Simulation summary

- orthorhombic FeCl₂F in Immm, orthorhombic: r²SCAN+U+rVV10 net spin moment 0.00 μ_B/atom
- orthorhombic Ga₂Zn₂Ti₃ in Cmmm, orthorhombic: r²SCAN net spin moment 0.00 μ_B/atom
- LuFe2O4 in R-3m: vdW-DF-cx (remark: in its own antiferromagnetic order) net spin moment 0.00 μ_B/atom; vs observed: net moment = 0.414 μB/atom (a saturated moment, from the magnetisation)
- orthorhombic Co₃NbP₂ in Pmmn, orthorhombic: r²SCAN+rVV10 net spin moment 0.26 μ_B/atom
- LiCo4FeO8 in F-43m: r²SCAN+U net spin moment 0.00 μ_B/atom
- cubic OsWV₂ in Fm3̄m, cubic: r²SCAN net spin moment 0.00 μ_B/atom
- orthorhombic HfZnO₃ in Imma, orthorhombic: r²SCAN net spin moment 0.00 μ_B/atom
- monoclinic BaAgS₂O₈ in C2/m, monoclinic: r²SCAN net spin moment 0.00 μ_B/atom
- orthorhombic Fe₁₀NdSi₂ in Immm, orthorhombic: r²SCAN (remark: 4f moments left out) net spin moment 1.88 μ_B/atom; vs observed: Fe10NdSi2 (ThMn12 type, I4/mmm): saturation moment per atom = 1.52 μB (77 K)
- TlMnPdCl6 in P1: r²SCAN+U+rVV10 net spin moment 0.44 μ_B/atom
- Li2PuAlH8 in P-1: r²SCAN net spin moment 0.00 μ_B/atom
- monoclinic SbAs₃ in Cm, monoclinic: r²SCAN+rVV10 net spin moment 0.00 μ_B/atom
- rhombohedral TiZrN₂ in R3̄m, rhombohedral: GGA-PBEsol net spin moment 0.00 μ_B/atom
- hafnium zirconate (HfZrO₄) in P4̄m2, tetragonal: r²SCAN net spin moment 0.00 μ_B/atom
- hexagonal Co₃Ge₂Sb in P6/mmm, hexagonal: r²SCAN net spin moment 0.00 μ_B/atom
- monoclinic In₅Al₃Pd₂Ce in Cm, monoclinic, biaxial ε∥ = +1.5%, (100) plane: r²SCAN net spin moment 0.10 μ_B/atom
- Mg2ScTi3S8 in R-3m: r²SCAN net spin moment 0.00 μ_B/atom
- hexagonal ZnNi₆Mn in P6̄m2, hexagonal: r²SCAN net spin moment 0.89 μ_B/atom
- Co7Sb2O12 in C2: r²SCAN+U net spin moment 0.14 μ_B/atom
- rhombohedral CrFe₃Zn₂O₈ in R3̄m, rhombohedral: r²SCAN+U net spin moment 0.86 μ_B/atom
- monoclinic AlCe₂Ge₆ in C2/m, monoclinic: r²SCAN net spin moment 0.00 μ_B/atom
- tetragonal Ag₅La₄Ba in P4/mmm, tetragonal: revTPSS net spin moment 0.00 μ_B/atom
- orthorhombic CdCeFrSe₃ in Cmcm, orthorhombic: r²SCAN+rVV10 net spin moment 0.00 μ_B/atom
- tetragonal CoPtHf₄ in P4/mmm, tetragonal: rMS-RPBEl net spin moment 0.15 μ_B/atom
- hexagonal barium monoferrite (BaFe₂O₄) in P6₃22, hexagonal: r²SCAN+U net spin moment 0.00 μ_B/atom
- monoclinic La₄GeSb in P2₁/m, monoclinic: r²SCAN net spin moment 0.00 μ_B/atom
- tetragonal manganese selenogallate (MnGa₂Se₄) in I4̄2m, tetragonal: r²SCAN net spin moment 0.00 μ_B/atom
- tetragonal ZnYCa in I4mm, tetragonal: r²SCAN net spin moment 0.00 μ_B/atom
- monoclinic FeLi₂O₃ in C2/m, monoclinic: HSE net spin moment 0.00 μ_B/atom
- tetragonal MoTaO₄ in I4₁md, tetragonal: r²SCAN+U net spin moment 0.17 μ_B/atom
- FePtO₂, (112̄0) surface slab, film thickness ~8 Å, plane indexed on the ordered lattice, Ni replacing the outermost Fe atoms: BEEF-vdW net spin moment 0.24 μ_B/atom
- cubic Fe₂NiS₄ in Fd3̄m, cubic: r²SCAN net spin moment 0.00 μ_B/atom